DFT results

| Formula | Symmetry | experiment | Functional | Remark | Result |
|---|---|---|---|---|---|
| Pb1 Sc2 | Pnma | - | r2SCAN | - | formation energy per atom -0.48 eV atom⁻¹ |
| B1 magnesium selenide | - | bulk modulus 62.8 GPa (powder, energy-dispersive X-ray diffraction under pressure) | r2SCAN | - | bulk elastic modulus 67 GPa |
| L12 LuAl₃ | - | - | PET-OMAD-S (machine-learned potential) | - | vL (polycrystal) 4.831 km s⁻¹; transverse elastic wave velocity in the polycrystal 3.042 km s⁻¹; Debye temperature from elastic wave velocities 380.8 K |
| LiScMgSb2 | P3m1 | - | HSE06 | - | calculated smallest direct gap 1.21 eV |
| brannerite-type MnV2O6 | C2/m | - | r2SCAN+U | - | volumetric mass density 4.14 g/cm³; ΔE vs. competing phases -20 meV/atom |
| Cu2BeHfTe4 | P-42m | - | r2SCAN | without LO-TO splitting | ω_max(Γ) 409 1/cm |
| Nb1 O4 Ru1 | Cmmm | - | PBE | - | density of states within about 0.2 eV of the Fermi energy 0.563 states/eV per atom; spin polarization near the Fermi level -45.49 %; VRH shear modulus G 79.22 GPa; Hill Young's modulus EH 213.0 GPa; largest local spin magnetic moment μ_spin 0.814 μB |
| Al1 Ge2 H1 Te1 | P3m1 | - | r2SCAN+rVV10 | or more | hole effective mass in the heaviest direction 50 mₑ |